Ruthenium's atomic electron affinity is 1.05 eV. For rhodium, the atomic electron affinity is 1.14 eV. The measured atomic electron affinity of palladium is 0.56 eV. Silver has an atomic electron affinity of 1.30 eV. The atomic electron affinity of cadmium is not positive, as its atom forms no stable anion. The measured atomic electron affinity of indium is 0.38 eV.